With PBEsol, we obtain for Cl$_{\mathrm{F}}$ in CuSrLiF$_6$ (P312) (1 in every 18 substituted) a calculated largest gap near E$_F$ of 4.889 eV and a calculated electronic gap between occupied and empty levels of 0.782 eV.

Calculations on ordered Sn$_{0.375}$Si$_{0.625}$ (P$\bar{4}$m2) with HSE06 yield a calculated largest gap near E$_F$ of 0.680 eV and a calculated electronic gap between occupied and empty levels of 0.680 eV.

Calculations on Se substituting for Cl in Sn2F3Cl (P213) (1 in 4) with HSE12s yield a calculated largest gap near E$_F$ of 3.148 eV, a calculated electronic gap between occupied and empty levels of 0.000 eV, a total magnetic moment per cell of 1 Bohr magnetons and a maximum spin magnetic moment on a single atom of 0.511 Bohr magnetons.

Calculations on Bi$_{\mathrm{Si}}$ in CuBa$_2$Si$_2$O$_7$ (P$\bar{4}$2$_1$m) (1 in every 8 substituted) with EV93 yield a calculated largest gap near E$_F$ of 2.607 eV and a calculated electronic gap between occupied and empty levels of 0.395 eV.

Calculations on neutral v$_{\mathrm{N}}$ in cobalt yellow (CoK$_3$N$_6$O$_{12}$) (simulation box of 44 atoms) with DD-RSH-CAM yield a calculated largest gap near E$_F$ of 6.442 eV, a calculated electronic gap between occupied and empty levels of 6.442 eV, a total magnetic moment per cell of 1 Bohr magnetons and a maximum spin magnetic moment on a single atom of 0.431 Bohr magnetons.

Calculations on ordered Ge$_{0.6875}$Si$_{0.3125}$ (R3m) with r²SCAN yield a calculated largest gap near E$_F$ of 0.694 eV and a calculated electronic gap between occupied and empty levels of 0.694 eV.

Calculations on Hf$_2$Sr$_3$O$_7$ (Ccce) with DD-r2SCANH yield a calculated largest gap near E$_F$ of 6.885 eV and a calculated electronic gap between occupied and empty levels of 6.885 eV.

Calculations on K$_{\mathrm{Cs}}$ in ordered Cs$_{0.5}$Rb$_{0.5}$ZnP (P$\bar{3}$m1) (1 in every 4 substituted) with vdW-DF3-opt2 yield a calculated largest gap near E$_F$ of 0.427 eV and a calculated electronic gap between occupied and empty levels of 0.427 eV.

With GAM, we obtain for As substituting for O in Sr2AlNbO6 (Fm-3m) (1 in 24) a calculated largest gap near E$_F$ of 1.580 eV and a calculated electronic gap between occupied and empty levels of 0.000 eV.

Calculations on neutral v$_{\mathrm{F}}$ (next to 2 Cu) in HgCuF$_5$ (P$\bar{1}$) (simulation box of 28 atoms) with HSE06 (remark: doubtful) yield a calculated largest gap near E$_F$ of 1.740 eV.

Calculations on neutral Te$_{\mathrm{Ti}}$ in TiCuTlTe$_3$ (P$\bar{1}$) (simulation box of 36 atoms) with HSE06 yield a calculated largest gap near E$_F$ of 0.588 eV and a calculated electronic gap between occupied and empty levels of 0.588 eV.

With PBEsol, we obtain for Te$_{\mathrm{Br}}$ in IrLiCs$_2$Br$_6$ (P$\bar{3}$m1) (1 in every 18 substituted) a calculated largest gap near E$_F$ of 0.997 eV and a calculated electronic gap between occupied and empty levels of 0.091 eV.

Calculations on F$_{\mathrm{O}}$ (site 2 of 3) in MgCa$_3$O$_4$ (Pmmm) (1 in every 16 substituted) with HSE06 yield a calculated largest gap near E$_F$ of 5.514 eV and a calculated electronic gap between occupied and empty levels of 0.000 eV.

Calculations on ordered Cd$_{0.125}$Zn$_{0.875}$S$_{0.625}$Se$_{0.375}$ (P3m1) with HSE06 yield a calculated largest gap near E$_F$ of 2.401 eV and a calculated electronic gap between occupied and empty levels of 2.401 eV.

With HSE06, we obtain for HgTl$_2$GeBr$_6$ (R3) a calculated largest gap near E$_F$ of 1.248 eV and a calculated electronic gap between occupied and empty levels of 1.248 eV.

With EV93, we obtain for ordered Ga$_{0.25}$Al$_{0.75}$P (Pmm2) (biaxial ε$_∥$ = -0.75% in (100) ∥ {110}_cubic) a calculated largest gap near E$_F$ of 2.002 eV and a calculated electronic gap between occupied and empty levels of 2.002 eV.

With HSE06, we obtain for neutral v$_{\mathrm{Te}}$ (site 2 of 2) in ordered ZnS$_{0.5}$Te$_{0.5}$ (R3m) (simulation box of 32 atoms) a calculated largest gap near E$_F$ of 1.018 eV and a calculated electronic gap between occupied and empty levels of 1.018 eV. In experiments on undoped ZnS0.5Te0.5 (alloy), the band gap is 2.36 eV.

Calculations on Li$_{\mathrm{Cd}}$ (site 4 of 5) in ordered CdS$_{0.4}$Se$_{0.6}$ (Cm) (1 in every 15 substituted) with HSE06 yield a calculated largest gap near E$_F$ of 1.811 eV and a calculated electronic gap between occupied and empty levels of 0.000 eV.

Calculations on β-indium monoselenide with HSE06+D3(BJ) yield a calculated largest gap near E$_F$ of 1.251 eV and a calculated electronic gap between occupied and empty levels of 1.251 eV. In the lab, it shows a band gap of 1.34 eV (single crystal, 17 K, optical absorption edge).

With PBEsol, we obtain for a substitutional Ta impurity at the Ni site in barium nickel oxide BaNiO3 (P63mc, hexagonal) (1-in-6 replacement) a calculated largest gap near E$_F$ of 0.799 eV and a calculated electronic gap between occupied and empty levels of 0.000 eV.

With RS-DDH, we obtain for Si substituting for S (site 1 of 3) in wurtzite-stannite Cu2ZnGeS4 (Pmn21) (1 in 16) a calculated largest gap near E$_F$ of 1.097 eV and a calculated electronic gap between occupied and empty levels of 1.097 eV. Experiment gives undoped Cu2ZnGeS4 (orthorhombic, Pmn21) a band gap of 2.0 eV.

Calculations on Ge$_2$VF$_8$ (C2/m) with DD-RSH-CAM (remark: doubtful) yield a calculated largest gap near E$_F$ of 4.505 eV.

With HSE06, we obtain for Zn$_{\mathrm{In}}$ in indium niobate (InNbO$_4$) (Pnc2) (1 in every 4 substituted) a calculated largest gap near E$_F$ of 3.864 eV, a calculated electronic gap between occupied and empty levels of 0.356 eV, a total magnetic moment per cell of 1 Bohr magnetons and a maximum spin magnetic moment on a single atom of 0.198 Bohr magnetons.

Calculations on Ba$_{\mathrm{La}}$ in double perovskite La$_2$MgGeO$_6$ (1 in every 6 substituted) with HSE06 yield a calculated largest gap near E$_F$ of 5.402 eV, a calculated electronic gap between occupied and empty levels of 0.000 eV, a total magnetic moment per cell of 1 Bohr magnetons and a maximum spin magnetic moment on a single atom of 0.285 Bohr magnetons.

With r2SCAN+rVV10, we obtain for Fe$_{\mathrm{Ge}}$ in ordered Sn$_{0.5}$Ge$_{0.5}$O$_2$ (Cmmm) (1 in every 8 substituted) a calculated largest gap near E$_F$ of 0.501 eV and a calculated electronic gap between occupied and empty levels of 0.450 eV.